| Crystal | Symmetry | lab value | Functional | B<sub>0</sub> [GPa] |
|---|---|---|---|---|
| SrBiVO<sub>5</sub> | P-1 | - | r2SCAN | 41 |
| C<sub>7</sub>H<sub>4</sub>AgNO<sub>2</sub>S<sub>2</sub> | P2<sub>1</sub>/c | - | r²SCAN+rVV10 | 18 |
| Co<sub>3</sub>NiRh<sub>4</sub> | I4/mmm | - | r2SCAN | 221 |
| La3AuAl3 | C2/m | - | r2SCAN | 50 |
| Sr<sub>3</sub>VO<sub>4</sub>(AsO<sub>4</sub>) | R3 | - | r2SCAN | 90 |
| Ta<sub>7</sub>Al<sub>6</sub> | R-3m | - | r2SCAN | 177 |
| Ca<sub>6</sub>RhPd<sub>5</sub> | Cmmm | - | r2SCAN | 64 |
| CaB2Te4 | Cccm | - | SevenNet-0 (machine-learned potential) | 39 |
| Fe<sub>5</sub>Ti<sub>2</sub>WO<sub>12</sub> | P1 | - | r²SCAN+U | 181 |
| Ba<sub>2</sub>Ca<sub>3</sub>Bi<sub>4</sub> | P2<sub>1</sub>/c | - | r²SCAN+rVV10 | 33 |
| LaY2Ir2PtZn3 | Amm2 | - | r2SCAN | 110 |
| jadarite (NaLiHSiB<sub>3</sub>O<sub>8</sub>) | - | - | r²SCANh | 58 |
| Sc<sub>3</sub>Al<sub>3</sub>N<sub>2</sub>O<sub>6</sub> | C2/m | - | MACE-MPA-0 (machine-learned potential) | 167 |
| Sr<sub>8</sub>Rh<sub>2</sub>P | C2/m | - | r2SCAN | 24 |
| BaZn<sub>2</sub>O<sub>3</sub> | Cmc2<sub>1</sub> | - | r²SCAN+rVV10 | 103 |
| Au3In2Sn2 | C2/m | - | r2SCAN | 60 |
| CaNi2O4 | Pbcm | - | r2SCAN | 154 |
| ZrFeAl<sub>4</sub> | Pmma | - | r2SCAN | 113 |
| CaZnPb<sub>2</sub>As<sub>4</sub> | I-4 | - | PET-OMat-S (machine-learned potential) | 40 |
| Zn<sub>2</sub>SnGeN<sub>4</sub> | I-4 | - | r2SCAN | 168 |
| Y<sub>5</sub>ScN<sub>6</sub> | C2/m | - | PET-OMat-S+D3(BJ) (machine-learned potential) | 166 |
| Y<sub>2</sub>HfIr<sub>3</sub> | P4/mmm | - | PBEsol | 160 |
| CuC<sub>4</sub>N<sub>10</sub>H<sub>10</sub>Br<sub>2</sub> | P-1 | - | r²SCAN+rVV10 | 19 |
| LiMo<sub>2</sub>O<sub>4</sub> | Cc | - | r²SCAN+U | 91 |
| AsPO<sub>4</sub> | Pnma | - | r²SCAN+rVV10 | 44 |
| Ti2VCo3H5 | P4/nmm | - | r2SCAN | 176 |
| SrPd<sub>6</sub>Si<sub>4</sub> | P-6m2 | - | r2SCAN | 154 |
| antiperovskite La<sub>3</sub>InO | Pm-3m | - | r2SCAN | 70 |
| Ga<sub>4</sub>AlN<sub>2</sub>P<sub>3</sub> | R3m | - | PET-MAD-S 1.6 (machine-learned potential) | 106 |
| Ba<sub>3</sub>SrSb<sub>2</sub> | Immm | - | r²SCAN+rVV10 | 28 |
| rocksalt hafnium(IV) carbide | Fm-3m | bulk modulus 242 GPa (room-temperature experiment of Brown et al. 1966) | rev-vdW-DF2 | 248 |
| Ca<sub>2</sub>Au<sub>3</sub>Zn<sub>4</sub>Al | P-4m2 | - | r2SCAN | 77 |